Calculated properties

## AlFe3Sc2 in P63/mmc, no. 194
r²SCAN results
real part ε1 of the complex permittivity for 633 nm light: -2.7
imaginary part of the dielectric function at 633 nm: 21

## Ba5B4TeO14 in P4/mnc, no. 128, at a temperature of 300 K
r²SCAN results
heat-carrier mean free path (median): 5.5 nm
median velocity of the phonons responsible for heat conduction: 2.0 km/s
κ-weighted median phonon relaxation time: 2.7 ps

## niobium diselenide in Cm, no. 8
DFT-LDA results
DOS near EF (about ±0.4 eV): 0.725 states/eV per atom

## wurtzite gallium nitride
DFT-LDA results
shear modulus (isotropic average): 114 GPa
isotropic Young's modulus: 287 GPa
polycrystalline Poisson's ratio ν: 0.264
elastic stiffness c11: 368 GPa
elastic stiffness c12: 139 GPa
elastic stiffness c13: 101 GPa
experiment: shear modulus 123 GPa (isotropic average of measured elastic constants), Young's modulus 295 GPa (nanoindentation), Poisson's ratio 0.18 (single crystal, 298 K), C11 359.4 GPa (wurtzite, single crystal, 303 K, resonant ultrasound spectroscopy with laser-Doppler interferometry), C12 145 GPa (298 K), C13 106 GPa (wurtzite, single crystal, bulk)